Within PBEsol+DMFT, Cr2MoVN4 [P-6m2, #187] is found to have a Sommerfeld coefficient γ of 15.264 mJ/(mol K²). V2O [P-3m1, #164] was studied in PBEsol+DMFT, where its Sommerfeld coefficient γ equals 6.879 mJ/(mol K²). Within PBEsol+DMFT, a slab cut parallel to the (110) plane of barium vanadium sulfide (BaVS3) (approximately 11 Å thick, with O on the outermost S sites) is found to have a Sommerfeld coefficient γ of 24.090 mJ/(mol K²). RhCo2Ni2Al5 (110) [P4/mmm, #123] (film 4.0 angstroms in thickness) was studied in PBEsol+DMFT, where its Sommerfeld coefficient γ equals 56.54 mJ/(mol K²). Within PBEsol+DMFT, B2 CoHf [Pm-3m, #221] (remark: not the ground state) is found to have a Sommerfeld coefficient γ of 8.920 mJ/(mol K²). NbPt3Al2 [P4/mmm, #123] was studied in PBEsol+DMFT, where its Sommerfeld coefficient γ equals 6.426 mJ/(mol K²). Within PBEsol+DMFT, Ta4V3 [P6/mmm] is found to have a Sommerfeld coefficient γ of 21.294 mJ/(mol K²). Sc2CoAs [Amm2, #38] was studied in PBEsol+DMFT, where its Sommerfeld coefficient γ equals 8.888 mJ/(mol K²). Ni3Zn [I4/mmm, #139] was studied in PBEsol+DMFT, where its Sommerfeld coefficient γ equals 34.808 mJ/(mol K²). MoCu5 [Cmmm, #65] was studied in PBEsol+DMFT, where its Sommerfeld coefficient γ equals 9.132 mJ/(mol K²). Ti2SiC MAX phase was studied in PBEsol+DMFT, where its Sommerfeld coefficient γ equals 4.692 mJ/(mol K²). WC-type molybdenum phosphide (MoP) was studied in PBEsol+DMFT, where its Sommerfeld coefficient γ equals 2.008 mJ/(mol K²). In the lab, it shows a Sommerfeld coefficient of 2.38 mJ/(mol K²) (from the heat capacity, on a single crystal). Ti2Mn2Rh2AlGe [P-4m2] was studied in PBEsol+DMFT, where its Sommerfeld coefficient γ equals 37.688 mJ/(mol K²). Sr2Ni2Sb2N [P-1] was studied in PBEsol+DMFT, where its Sommerfeld coefficient γ equals 11.179 mJ/(mol K²). YScRhPt [P4mm] was studied in PBEsol+DMFT, where its Sommerfeld coefficient γ equals 6.596 mJ/(mol K²). Ta2NbP3 (10-10) [R32, #155] (film 6.6 angstroms in thickness) was studied in PBEsol+DMFT, where its Sommerfeld coefficient γ equals 3.894 mJ/(mol K²). Within PBEsol+DMFT, Ir5Co (10-10) [P-62m, #189] (film 16.1 angstroms in thickness) (remark: not the ground state) is found to have a Sommerfeld coefficient γ of 25.842 mJ/(mol K²). Rh4CuAl3 [R-3m, #166] (under uniaxial strain of -0.5% in the [1-100] direction) was studied in PBEsol+DMFT, where its Sommerfeld coefficient γ equals 7.600 mJ/(mol K²). Within PBEsol+DMFT, Ni9AuSn2 [P4/mmm, #123] is found to have a Sommerfeld coefficient γ of 71.65 mJ/(mol K²). A15 V3Ge was studied in PBEsol+DMFT, where its Sommerfeld coefficient γ equals 23.920 mJ/(mol K²). In experiments on V3Ge (Pm-3n), the Sommerfeld coefficient is 30 mJ/(mol K²). Within PBEsol+DMFT, TiVPtS6 [Cm, #8] (in the unit cell of TiVPtSe6) is found to have a Sommerfeld coefficient γ of 47.295 mJ/(mol K²). A 2D form of niobium ditelluride (NbTe2) [P-6m2, #187] (2L) was studied in PBEsol+DMFT, where its Sommerfeld coefficient γ equals 9.417 mJ/(mol K²). Within PBEsol+DMFT, MnV3Cr3Ru [Pmmm, #47] is found to have a Sommerfeld coefficient γ of 16.896 mJ/(mol K²). Within PBEsol+DMFT, a slab cut parallel to the (001) plane of ErTiGe (approximately 8 Å thick, with La on the outermost Er sites) is found to have a Sommerfeld coefficient γ of 9.045 mJ/(mol K²).